Computed values

tetragonal AGS
functional: HSE06
remark: doubtful: two programs disagree under PBEsol
computed direct gap E_g,dir: 2.230 eV
lab value: band gap 2.7 eV (77 K, photoluminescence excitation)

lead zirconate titanate 50/50 (Cm)
functional: HSE06
computed direct gap E_g,dir: 3.926 eV

B2O6SnTi (R-3), +1.6% biaxial strain in the (11-20) plane, other dimensions held
functional: HLE17
computed direct gap E_g,dir: 2.170 eV

aluminum indium phosphide AlIn3P4 (P-43m)
functional: GLLB-SC
computed direct gap E_g,dir: 2.289 eV
lab value: AlIn3P4 (alloy, P63mc): band gap 2.05 eV (nanostructure, 300 K, cathodoluminescence)

thorium nitride bromide (P4/nmm), -1.5% biaxial strain in the (001) plane, other dimensions held
functional: M05
computed direct gap E_g,dir: 4.986 eV

strontium zirconium nitride SrZrN2 (I-42d), at 3 GPa
functional: HSE06
computed direct gap E_g,dir: 3.612 eV
direction-averaged hole mass m_h (harmonic mean): 1.013 mₑ

Al4As3Ga2Sb3 (Pmm2)
functional: LDA
computed direct gap E_g,dir: 0.680 eV

barium lanthanum niobium oxide Ba2LaNbO6 (C2/m), +2% uniaxial strain along [010]
functional: DD-RSH-CAM+SOC
computed direct gap E_g,dir: 5.818 eV

lanthanum orthotantalate (Pbca), +1.2% biaxial strain in the (001) plane
functional: rev-vdW-DF2
computed direct gap E_g,dir: 2.766 eV

gallium aluminum nitride GaAlN2 (R-3m), at 6 GPa
functional: TPSSh
computed direct gap E_g,dir: 4.098 eV

cubic strontium dichloride, -1.2% biaxial strain in the (111) plane
functional: GW (G0W0 from LDA)
computed direct gap E_g,dir: 7.933 eV
lab value: unstrained SrCl2 (Fm-3m): band gap 7.5 eV

magnesium dibromide (Fm-3m)
functional: r²SCAN
computed direct gap E_g,dir: 3.102 eV
lab value: MgBr2 (P-3m1): band gap 8.2 eV

SiC (P3m1), +3% biaxial strain in the (11-20) plane, other dimensions held
functional: GW (G0W0 from HSE06)
computed direct gap E_g,dir: 4.098 eV
lab value: unstrained SiC (cubic, F-43m): smallest direct gap 6.0 eV (300 K)

gallium indium nitride GaIn2N3 (Imm2)
functional: LDA+SOC
remark: doubtful: the gap is so narrow that the bands may be crossed or inverted
computed direct gap E_g,dir: 0.047 eV

AuBCuGaO4 (I-4)
functional: HSE06
remark: doubtful
computed direct gap E_g,dir: 0.840 eV

α-beryllium sulphate
functional: HSE06
computed direct gap E_g,dir: 9.180 eV